Computed values

Ni7GeSi2 (space group I4/mmm)
functional: r2SCAN
distance to the convex hull: 83 meV per atom
energy of cohesion: 4.91 eV/atom
Fermi-level density of states: 0.42 per eV per atom
unrenormalised electronic heat capacity coefficient: 9.8 mJ/(mol K²)
mass per unit volume: 7.68 g/cm3

Au1 Co1 Pd3 (space group Cm)
functional: r2SCAN
distance to the convex hull: 41 meV per atom
energy of cohesion: 4.11 eV/atom
Fermi-level density of states: 0.58 per eV per atom
unrenormalised electronic heat capacity coefficient: 6.80 mJ/(mol K²)
mass per unit volume: 12.83 g/cm3
formation energy per atom including spin-orbit coupling: -0.025 eV/atom

Ba1 Ni2 Sn2 (space group P4/nmm)
functional: r2SCAN
distance to the convex hull: 86 meV per atom
energy of cohesion: 3.93 eV/atom
Fermi-level density of states: 0.67 per eV per atom
unrenormalised electronic heat capacity coefficient: 7.95 mJ/(mol K²)
mass per unit volume: 7.37 g/cm3
formation energy per atom including spin-orbit coupling: -0.361 eV/atom

CaSc2Ga9 (space group P4/mmm)
functional: r2SCAN
distance to the convex hull: 71 meV per atom
energy of cohesion: 3.41 eV/atom
Fermi-level density of states: 0.43 per eV per atom
unrenormalised electronic heat capacity coefficient: 12.1 mJ/(mol K²)
mass per unit volume: 5.89 g/cm3

Pt3 Sc2 Si5 (space group Ibam)
functional: r2SCAN
distance to the convex hull: 36 meV per atom
energy of cohesion: 5.72 eV/atom
Fermi-level density of states: 0.26 per eV per atom
unrenormalised electronic heat capacity coefficient: 6.1 mJ/(mol K²)
mass per unit volume: 8.36 g/cm3
formation energy per atom including spin-orbit coupling: -0.868 eV/atom

Ru4 Ti1 V3 (space group Pmmm)
functional: r2SCAN
distance to the convex hull: 26 meV per atom
energy of cohesion: 5.92 eV/atom
Fermi-level density of states: 0.93 per eV per atom
unrenormalised electronic heat capacity coefficient: 17.60 mJ/(mol K²)
mass per unit volume: 9.18 g/cm3

Sc6Ni2As (space group Immm)
functional: r2SCAN
distance to the convex hull: 87 meV per atom
energy of cohesion: 4.54 eV/atom
Fermi-level density of states: 0.82 per eV per atom
unrenormalised electronic heat capacity coefficient: 17.28 mJ/(mol K²)
mass per unit volume: 4.35 g/cm3

B2 Ga1 Mg2 Pt5 (space group P4/mbm)
functional: r2SCAN
distance to the convex hull: 55 meV per atom
energy of cohesion: 5.30 eV/atom
Fermi-level density of states: 0.33 per eV per atom
unrenormalised electronic heat capacity coefficient: 7.7 mJ/(mol K²)
mass per unit volume: 13.54 g/cm3
formation energy per atom including spin-orbit coupling: -0.564 eV/atom

Ru2 U1 Zn20 (space group Fd3̄m)
functional: r2SCAN
distance to the convex hull: 6 meV per atom
energy of cohesion: 2.22 eV/atom
Fermi-level density of states: 0.30 per eV per atom
unrenormalised electronic heat capacity coefficient: 16.3 mJ/(mol K²)
mass per unit volume: 8.27 g/cm3
formation energy per atom including spin-orbit coupling: -0.157 eV/atom
measured: Sommerfeld coefficient = 187.9 mJ/(mol K²) (roughly, at a low temperature, by relaxation calorimetry, on a single crystal)

Ga3 Y5 (space group C2/m)
functional: r2SCAN
distance to the convex hull: 16 meV per atom
energy of cohesion: 4.24 eV/atom
Fermi-level density of states: 0.67 per eV per atom
unrenormalised electronic heat capacity coefficient: 12.64 mJ/(mol K²)
mass per unit volume: 5.17 g/cm3

Bi5 V1 Zr10 (space group I422)
functional: r2SCAN
distance to the convex hull: 0.0 meV per atom
energy of cohesion: 4.96 eV/atom
Fermi-level density of states: 0.60 per eV per atom
unrenormalised electronic heat capacity coefficient: 22.6 mJ/(mol K²)
mass per unit volume: 9.06 g/cm3
formation energy per atom including spin-orbit coupling: -0.369 eV/atom

F12 Rb6 Sn1 (space group R3̄)
functional: r2SCAN
distance to the convex hull: 69 meV per atom
energy of cohesion: 3.56 eV/atom
Fermi-level density of states: 0.76 per eV per atom
unrenormalised electronic heat capacity coefficient: 34.0 mJ/(mol K²)
mass per unit volume: 3.41 g/cm3
formation energy per atom including spin-orbit coupling: -2.599 eV/atom

Cr1 Mn3 Sc2 (space group P6₃/mmc)
functional: r2SCAN
distance to the convex hull: 7 meV per atom
energy of cohesion: 3.64 eV/atom
Fermi-level density of states: 0.92 per eV per atom
unrenormalised electronic heat capacity coefficient: 13.02 mJ/(mol K²)
mass per unit volume: 4.90 g/cm3

Ba2 Cu3 Lu1 O7 (space group Pmmm)
functional: r2SCAN
distance to the convex hull: 21 meV per atom
energy of cohesion: 5.11 eV/atom
Fermi-level density of states: 0.19 per eV per atom
unrenormalised electronic heat capacity coefficient: 5.9 mJ/(mol K²)
mass per unit volume: 7.35 g/cm3

Al1 B2 Hf2 (space group Cmmm)
functional: r2SCAN
distance to the convex hull: 82 meV per atom
energy of cohesion: 6.49 eV/atom
Fermi-level density of states: 0.23 per eV per atom
unrenormalised electronic heat capacity coefficient: 2.75 mJ/(mol K²)
mass per unit volume: 10.25 g/cm3
formation energy per atom including spin-orbit coupling: -0.751 eV/atom

As1 Mg2 Pd3 (space group R3̄m)
functional: r2SCAN
distance to the convex hull: 77 meV per atom
energy of cohesion: 3.68 eV/atom
Fermi-level density of states: 0.53 per eV per atom
unrenormalised electronic heat capacity coefficient: 7.56 mJ/(mol K²)
mass per unit volume: 7.36 g/cm3

NbPd4Zn5 (space group P4/mmm)
functional: r2SCAN
distance to the convex hull: 34 meV per atom
energy of cohesion: 3.50 eV/atom
Fermi-level density of states: 0.30 per eV per atom
unrenormalised electronic heat capacity coefficient: 7.1 mJ/(mol K²)
mass per unit volume: 9.80 g/cm3

Co2 Ti1 V1 (space group P4/mmm)
functional: r2SCAN
distance to the convex hull: 12 meV per atom
energy of cohesion: 4.97 eV/atom
Fermi-level density of states: 0.76 per eV per atom
unrenormalised electronic heat capacity coefficient: 7.12 mJ/(mol K²)
mass per unit volume: 7.09 g/cm3

MnCoAl2 (space group I4/mmm)
functional: r2SCAN
distance to the convex hull: 80 meV per atom
energy of cohesion: 4.14 eV/atom
Fermi-level density of states: 0.40 per eV per atom
unrenormalised electronic heat capacity coefficient: 3.76 mJ/(mol K²)
mass per unit volume: 5.56 g/cm3

Cu2AgAu3 (space group P4/mmm)
functional: r2SCAN
distance to the convex hull: 0.0 meV per atom
energy of cohesion: 3.55 eV/atom
Fermi-level density of states: 0.27 per eV per atom
unrenormalised electronic heat capacity coefficient: 3.78 mJ/(mol K²)
mass per unit volume: 14.77 g/cm3
formation energy per atom including spin-orbit coupling: -0.072 eV/atom

ordered FeGa₀.₂₅Al₀.₇₅ (space group Pmmm)
functional: r2SCAN
distance to the convex hull: 0.0 meV per atom
energy of cohesion: 4.26 eV/atom
Fermi-level density of states: 0.22 per eV per atom
unrenormalised electronic heat capacity coefficient: 1.04 mJ/(mol K²)
mass per unit volume: 6.08 g/cm3

Bi3 Sb2 Te1 Y6 (space group C2/m)
functional: r²SCAN+rVV10
distance to the convex hull: 5 meV per atom
energy of cohesion: 4.81 eV/atom
Fermi-level density of states: 0.19 per eV per atom
unrenormalised electronic heat capacity coefficient: 5.4 mJ/(mol K²)
mass per unit volume: 7.00 g/cm3
formation energy per atom including spin-orbit coupling: -1.313 eV/atom

Ge2 La1 Mn1 Nb1 (space group I4̄m2)
functional: r2SCAN
distance to the convex hull: 83 meV per atom
energy of cohesion: 4.87 eV/atom
Fermi-level density of states: 0.51 per eV per atom
unrenormalised electronic heat capacity coefficient: 5.95 mJ/(mol K²)
mass per unit volume: 7.01 g/cm3

La2PdPt4Zn3 (space group P-4m2)
functional: r2SCAN
distance to the convex hull: 76 meV per atom
energy of cohesion: 4.77 eV/atom
Fermi-level density of states: 0.42 per eV per atom
unrenormalised electronic heat capacity coefficient: 9.8 mJ/(mol K²)
mass per unit volume: 11.78 g/cm3
formation energy per atom including spin-orbit coupling: -0.836 eV/atom

Ag5 Ga2 La1 (space group Immm)
functional: r2SCAN
distance to the convex hull: 98 meV per atom
energy of cohesion: 3.20 eV/atom
Fermi-level density of states: 0.39 per eV per atom
unrenormalised electronic heat capacity coefficient: 7.44 mJ/(mol K²)
mass per unit volume: 8.45 g/cm3

La4BBr5 (space group C2/m)
functional: r²SCAN+rVV10
distance to the convex hull: 25 meV per atom
energy of cohesion: 4.73 eV/atom
Fermi-level density of states: 0.49 per eV per atom
unrenormalised electronic heat capacity coefficient: 11.7 mJ/(mol K²)
mass per unit volume: 5.05 g/cm3

Ge4 Pd2 Pt1 (space group C2/m)
functional: r2SCAN
distance to the convex hull: 66 meV per atom
energy of cohesion: 4.52 eV/atom
Fermi-level density of states: 0.34 per eV per atom
unrenormalised electronic heat capacity coefficient: 5.60 mJ/(mol K²)
mass per unit volume: 9.67 g/cm3
formation energy per atom including spin-orbit coupling: -0.310 eV/atom

B4 Ir1 Ru4 Y2 (space group Fmmm)
functional: r2SCAN
distance to the convex hull: 13 meV per atom
energy of cohesion: 6.56 eV/atom
Fermi-level density of states: 0.53 per eV per atom
unrenormalised electronic heat capacity coefficient: 13.8 mJ/(mol K²)
mass per unit volume: 9.03 g/cm3
formation energy per atom including spin-orbit coupling: -0.618 eV/atom

As1 O12 Sc6 (space group R3̄)
functional: r2SCAN
distance to the convex hull: 63 meV per atom
energy of cohesion: 6.47 eV/atom
Fermi-level density of states: 0.40 per eV per atom
unrenormalised electronic heat capacity coefficient: 18.1 mJ/(mol K²)
mass per unit volume: 4.31 g/cm3

Co2 Cr6 Cu1 Se12 (space group C2/m)
functional: r2SCAN
distance to the convex hull: 50 meV per atom
energy of cohesion: 3.74 eV/atom
Fermi-level density of states: 0.23 per eV per atom
unrenormalised electronic heat capacity coefficient: 11.1 mJ/(mol K²)
mass per unit volume: 5.97 g/cm3

Ag1 Mg2 Sn1 (space group P4/mmm)
functional: r2SCAN
distance to the convex hull: 91 meV per atom
energy of cohesion: 2.50 eV/atom
Fermi-level density of states: 0.33 per eV per atom
unrenormalised electronic heat capacity coefficient: 3.08 mJ/(mol K²)
mass per unit volume: 5.48 g/cm3
formation energy per atom including spin-orbit coupling: -0.117 eV/atom

Ca1 La3 Rh2 Si6 (space group P6/mmm)
functional: r2SCAN
distance to the convex hull: 28 meV per atom
energy of cohesion: 5.30 eV/atom
Fermi-level density of states: 0.33 per eV per atom
unrenormalised electronic heat capacity coefficient: 9.5 mJ/(mol K²)
mass per unit volume: 5.37 g/cm3